Calculated properties

At the r²SCAN level, monoclinic Rb$_{2}$CrSe$_{3}$ [C2/c] shows a volume of 31.6 Å³/atom.

According to r²SCAN, orthorhombic ZrTa$_{2}$Tl [Cmcm] (NSP calculation) has a volume of 21.7 Å³/atom.

According to r²SCAN, triclinic Sc$_{7}$Ti$_{4}$N$_{12}$ [P1] has a volume of 11.0 Å³/atom.

At the r²SCAN level, tetragonal LaAl$_{3}$Si$_{4}$ [P$\bar{4}$m2] shows a volume of 19.0 Å³/atom.

At the HSE06 level, trigonal PbInFeF$_{6}$ [P3m1] shows a volume of 16.3 Å³/atom.

At the LDA+U level, monoclinic C$_{5}$FeO$_{5}$ [C2/c] shows a volume of 12.9 Å³/atom. As measured, it has a volume of 16.01 Å³/atom (diffraction).

At the r²SCAN level, PdAg3Zn6 [P21/m] shows a volume of 15.0 Å³/atom.

According to r²SCAN, tetragonal Cu$_{2}$PtNiAl$_{4}$ [P4/mmm] has a volume of 13.0 Å³/atom.

At the r²SCAN+U level, monoclinic Na$_{2}$NiIrO$_{4}$ [P2/m] shows a volume of 10.7 Å³/atom.

At the r²SCAN level, Ca2Rh5InSi2 [P4/mbm] shows a volume of 16.5 Å³/atom.

According to PET-OMAD-S (machine-learned potential), trigonal TaMo$_{2}$Si$_{2}$C$_{5}$ [P3m1] has a volume of 11.9 Å³/atom.

At the PBEsol level, orthorhombic W$_{2}$IrRh [Cmmm] shows a volume of 14.6 Å³/atom.